DFT results

- SnSi4 (space group C2/m): PET-OMAD-S (machine-learned potential) lowest zone-center optical phonon frequency (negative if imaginary) 59.72 1/cm, mean linear thermal expansivity at 300 K 2.454 10⁻⁶/K, Grüneisen constant γ at 300 K 0.350, C_p(300 K) 105.65 J/(mol K), standard entropy at 298.15 K 127.25 J/(mol K)
- Nb2Ru (space group I4/mmm): r²SCAN lowest zone-center optical phonon frequency (negative if imaginary) 148.3 1/cm, mean linear thermal expansivity at 300 K 6.451 10⁻⁶/K, Grüneisen constant γ at 300 K 1.821, C_p(300 K) 73.05 J/(mol K), standard entropy at 298.15 K 98.64 J/(mol K)
- 2H-SiC (space group P63mc), started as wurtzite: r²SCAN lowest zone-center optical phonon frequency (negative if imaginary) 271.3 1/cm, mean linear thermal expansivity at 300 K 2.284 10⁻⁶/K, CTE perpendicular to c at 300 K 2.232 10⁻⁶/K, linear thermal expansion coefficient parallel to the c axis at 300 K 2.388 10⁻⁶/K, Grüneisen constant γ at 300 K 0.729, C_p(300 K) 26.68 J/(mol K); vs experimental value: SiC (hexagonal, P63mc): linear thermal expansion coefficient 4 10⁻⁶/K (single crystal, whisker), linear thermal expansion coefficient 4.3 10⁻⁶/K (in the basal plane); SiC (phase not stated): Grüneisen parameter 0.76 (300 K), heat capacity 26.6 J/(mol K) (ceramic, 298 K, direct-sintered, density 3.15 g/cm3); SiC (α, hexagonal, P63mc): linear thermal expansion coefficient 4.8 10⁻⁶/K (single crystal, along c, 293 to 1073 K)
- selenium dioxide (SeO2) (space group P212121): PET-OMAD-S (machine-learned potential) lowest zone-center optical phonon frequency (negative if imaginary) 49.69 1/cm, mean linear thermal expansivity at 300 K 37.26 10⁻⁶/K, Grüneisen constant γ at 300 K 0.854, C_p(300 K) 59.91 J/(mol K), standard entropy at 298.15 K 73.05 J/(mol K); vs experimental value: SeO2 (P42/mbc): heat capacity 58.23 J/(mol K) (298.15 K, low-temperature calorimetry), standard entropy 67.49 J/(mol K) (298.15 K, low-temperature calorimetry)
- chalcopyrite cadmium tin phosphide (CdSnP2) (space group I-42d): PET-OMAD-S (machine-learned potential) lowest zone-center optical phonon frequency (negative if imaginary) 61.01 1/cm, mean linear thermal expansivity at 300 K 5.183 10⁻⁶/K, Grüneisen constant γ at 300 K 0.630, C_p(300 K) 90.96 J/(mol K), standard entropy at 298.15 K 131.84 J/(mol K); vs experimental value: standard entropy 150.7 J/(mol K)
- MnCo (space group P-6m2): GGA-PBEsol lowest zone-center optical phonon frequency (negative if imaginary) 223.5 1/cm, mean linear thermal expansivity at 300 K 7.860 10⁻⁶/K, CTE perpendicular to c at 300 K 6.405 10⁻⁶/K, linear thermal expansion coefficient parallel to the c axis at 300 K 10.77 10⁻⁶/K, Grüneisen constant γ at 300 K 1.885, C_p(300 K) 46.90 J/(mol K)
- MgCd3S4 (space group P-43m): GGA-PBEsol lowest zone-center optical phonon frequency (negative if imaginary) 48.21 1/cm, mean linear thermal expansivity at 300 K 3.793 10⁻⁶/K, Grüneisen constant γ at 300 K 0.440, C_p(300 K) 183.04 J/(mol K), standard entropy at 298.15 K 269.44 J/(mol K)
- Mg2PdAg (space group P4/mmm): GGA-PBEsol lowest zone-center optical phonon frequency (negative if imaginary) 101.5 1/cm, mean linear thermal expansivity at 300 K 17.96 10⁻⁶/K, Grüneisen constant γ at 300 K 1.954, C_p(300 K) 97.52 J/(mol K), standard entropy at 298.15 K 141.48 J/(mol K)
- Mg2SeTe (space group I-42d): GGA-PBEsol lowest zone-center optical phonon frequency (negative if imaginary) 58.60 1/cm, mean linear thermal expansivity at 300 K 3.660 10⁻⁶/K, Grüneisen constant γ at 300 K 0.351, C_p(300 K) 93.12 J/(mol K), standard entropy at 298.15 K 144.80 J/(mol K)
- Ca2Rh (space group Fm-3m): r²SCAN lowest zone-center optical phonon frequency (negative if imaginary) 133.9 1/cm, mean linear thermal expansivity at 300 K 15.98 10⁻⁶/K, Grüneisen constant γ at 300 K 1.372, C_p(300 K) 75.18 J/(mol K), standard entropy at 298.15 K 122.58 J/(mol K)
- Si7C (space group I-42m): r²SCAN lowest zone-center optical phonon frequency (negative if imaginary) 184.1 1/cm, mean linear thermal expansivity at 300 K 2.690 10⁻⁶/K, Grüneisen constant γ at 300 K 0.525, C_p(300 K) 148.72 J/(mol K), standard entropy at 298.15 K 130.40 J/(mol K)
- Hf2MoRu (space group P4/mmm): GGA-PBEsol lowest zone-center optical phonon frequency (negative if imaginary) 107.5 1/cm, mean linear thermal expansivity at 300 K 7.219 10⁻⁶/K, CTE perpendicular to c at 300 K 7.378 10⁻⁶/K, linear thermal expansion coefficient parallel to the c axis at 300 K 6.901 10⁻⁶/K, Grüneisen constant γ at 300 K 1.735, C_p(300 K) 99.40 J/(mol K)
- strontium pyroniobate (Sr2Nb2O7) (space group C2/m): GGA-PBEsol lowest zone-center optical phonon frequency (negative if imaginary) 84.75 1/cm, average high-frequency dielectric constant 3.465, Grüneisen constant γ at 300 K 0.597, C_p(300 K) 215.7 J/(mol K), standard entropy at 298.15 K 254.8 J/(mol K), static refractive index n(0) averaged over directions 1.861; vs experimental value: Sr2Nb2O7 (Cmc21): heat capacity 216.6 J/(mol K) (298.15 K), standard entropy 238.5 J/(mol K) (298.15 K, relaxation calorimetry), refractive index 2.06 (at 589 nm, least principal value)
- YCu2Sn (space group Fm-3m): PET-OMAD-S (machine-learned potential) lowest zone-center optical phonon frequency (negative if imaginary) 118.4 1/cm, mean linear thermal expansivity at 300 K 17.20 10⁻⁶/K, Grüneisen constant γ at 300 K 2.082, C_p(300 K) 99.68 J/(mol K), standard entropy at 298.15 K 162.20 J/(mol K)
- BaIn2P2 (space group R-3m): GGA-PBEsol lowest zone-center optical phonon frequency (negative if imaginary) 57.16 1/cm, mean linear thermal expansivity at 300 K 10.24 10⁻⁶/K, CTE perpendicular to c at 300 K 8.566 10⁻⁶/K, linear thermal expansion coefficient parallel to the c axis at 300 K 13.57 10⁻⁶/K, Grüneisen constant γ at 300 K 1.143, C_p(300 K) 118.50 J/(mol K)
- ε-iron monosilicide (FeSi): r²SCAN lowest zone-center optical phonon frequency (negative if imaginary) 231.8 1/cm, mean linear thermal expansivity at 300 K 6.717 10⁻⁶/K, Grüneisen constant γ at 300 K 1.569, C_p(300 K) 40.92 J/(mol K), standard entropy at 298.15 K 35.08 J/(mol K); vs experimental value: linear thermal expansion coefficient 13 10⁻⁶/K (298 K), heat capacity 48.5 J/(mol K) (298 K), standard entropy 11 cal/(mol K) (298 K)
- VNb (space group Cmmm): GGA-PBEsol lowest zone-center optical phonon frequency (negative if imaginary) 149.0 1/cm, mean linear thermal expansivity at 300 K 8.076 10⁻⁶/K, Grüneisen constant γ at 300 K 1.677, C_p(300 K) 49.58 J/(mol K), standard entropy at 298.15 K 65.00 J/(mol K)
- K2AuP (space group Cmcm): GGA-PBEsol lowest zone-center optical phonon frequency (negative if imaginary) 48.87 1/cm, mean linear thermal expansivity at 300 K 33.09 10⁻⁶/K, Grüneisen constant γ at 300 K 1.570, C_p(300 K) 100.16 J/(mol K), standard entropy at 298.15 K 170.60 J/(mol K)
- Sc3InN4 (space group Pmmm): r²SCAN lowest zone-center optical phonon frequency (negative if imaginary) 129.8 1/cm, mean linear thermal expansivity at 300 K 8.104 10⁻⁶/K, Grüneisen constant γ at 300 K 1.824, C_p(300 K) 157.36 J/(mol K), standard entropy at 298.15 K 140.24 J/(mol K)
- VMo2 (space group I4/mmm): r²SCAN lowest zone-center optical phonon frequency (negative if imaginary) 204.4 1/cm, mean linear thermal expansivity at 300 K 5.292 10⁻⁶/K, CTE perpendicular to c at 300 K 5.197 10⁻⁶/K, linear thermal expansion coefficient parallel to the c axis at 300 K 5.480 10⁻⁶/K, Grüneisen constant γ at 300 K 1.530, C_p(300 K) 69.69 J/(mol K)
- BaCa2Bi2 (space group P-3m1): PET-OMAD-S (machine-learned potential) lowest zone-center optical phonon frequency (negative if imaginary) 53.11 1/cm, mean linear thermal expansivity at 300 K 16.20 10⁻⁶/K, CTE perpendicular to c at 300 K 19.95 10⁻⁶/K, linear thermal expansion coefficient parallel to the c axis at 300 K 8.699 10⁻⁶/K, Grüneisen constant γ at 300 K 1.257, C_p(300 K) 124.10 J/(mol K)
- marcasite-type FeSe2 (space group Pnnm), at 8 GPa: r²SCAN lowest zone-center optical phonon frequency (negative if imaginary) 157.8 1/cm, mean linear thermal expansivity at 300 K 6.811 10⁻⁶/K, Grüneisen constant γ at 300 K 1.407, C_p(300 K) 67.14 J/(mol K), standard entropy at 298.15 K 72.15 J/(mol K); vs experimental value: FeSe2 (Pnnm) at ambient pressure: heat capacity 72.9 J/(mol K) (298.15 K, quoted from a thermodynamic data assessment), standard entropy 86.79 J/(mol K) (298.15 K, quoted from a thermodynamic data assessment)
- InGa2AlP4 (space group I-4): PET-OMAD-S (machine-learned potential) lowest zone-center optical phonon frequency (negative if imaginary) 83.68 1/cm, mean linear thermal expansivity at 300 K 4.097 10⁻⁶/K, Grüneisen constant γ at 300 K 0.549, C_p(300 K) 175.28 J/(mol K), standard entropy at 298.15 K 217.92 J/(mol K)
- B20 PdGa: GGA-PBEsol lowest zone-center optical phonon frequency (negative if imaginary) 98.37 1/cm, mean linear thermal expansivity at 300 K 12.98 10⁻⁶/K, Grüneisen constant γ at 300 K 2.227, C_p(300 K) 49.26 J/(mol K), standard entropy at 298.15 K 71.48 J/(mol K)
- Mg3TlN (space group Pm-3m): GGA-PBEsol lowest zone-center optical phonon frequency (negative if imaginary) 132.3 1/cm, mean linear thermal expansivity at 300 K 15.83 10⁻⁶/K, Grüneisen constant γ at 300 K 1.569, C_p(300 K) 114.40 J/(mol K), standard entropy at 298.15 K 142.85 J/(mol K)
- digallium pentatelluride (Ga2Te5) (space group I4/m): r²SCAN lowest zone-center optical phonon frequency (negative if imaginary) 64.51 1/cm, mean linear thermal expansivity at 300 K 13.06 10⁻⁶/K, CTE perpendicular to c at 300 K 15.52 10⁻⁶/K, linear thermal expansion coefficient parallel to the c axis at 300 K 8.146 10⁻⁶/K, Grüneisen constant γ at 300 K 0.573, C_p(300 K) 170.31 J/(mol K)
- Mg3AlB8 (space group P6/mmm): GGA-PBEsol lowest zone-center optical phonon frequency (negative if imaginary) 113.3 1/cm, mean linear thermal expansivity at 300 K 8.742 10⁻⁶/K, Grüneisen constant γ at 300 K 1.424, C_p(300 K) 195.8 J/(mol K), standard entropy at 298.15 K 150.4 J/(mol K)
- ScIr2In (space group Fm-3m): DFT-LDA lowest zone-center optical phonon frequency (negative if imaginary) 140.1 1/cm, mean linear thermal expansivity at 300 K 8.010 10⁻⁶/K, Grüneisen constant γ at 300 K 2.059, C_p(300 K) 95.92 J/(mol K), standard entropy at 298.15 K 136.28 J/(mol K)
- TiMo3 (space group P4/mmm): GGA-PBEsol lowest zone-center optical phonon frequency (negative if imaginary) 152.9 1/cm, mean linear thermal expansivity at 300 K 5.816 10⁻⁶/K, Grüneisen constant γ at 300 K 1.582, C_p(300 K) 94.40 J/(mol K), standard entropy at 298.15 K 110.72 J/(mol K)
- MgZrIrIn (space group F-43m): GGA-PBEsol lowest zone-center optical phonon frequency (negative if imaginary) 129.8 1/cm, average high-frequency dielectric constant 20.35, mean linear thermal expansivity at 300 K 10.13 10⁻⁶/K, Grüneisen constant γ at 300 K 1.962, C_p(300 K) 95.00 J/(mol K), standard entropy at 298.15 K 135.00 J/(mol K)
- Ba2HfTaO6 (space group Fm-3m): GGA-PBEsol lowest zone-center optical phonon frequency (negative if imaginary) 109.4 1/cm, mean linear thermal expansivity at 300 K 6.222 10⁻⁶/K, Grüneisen constant γ at 300 K 1.393, C_p(300 K) 208.6 J/(mol K), standard entropy at 298.15 K 241.9 J/(mol K)
- ScGe2TaO6 (space group Amm2): GGA-PBEsol lowest zone-center optical phonon frequency (negative if imaginary) 80.95 1/cm, average high-frequency dielectric constant 5.400, mean linear thermal expansivity at 300 K 2.933 10⁻⁶/K, Grüneisen constant γ at 300 K 0.373, C_p(300 K) 198.9 J/(mol K), standard entropy at 298.15 K 227.1 J/(mol K)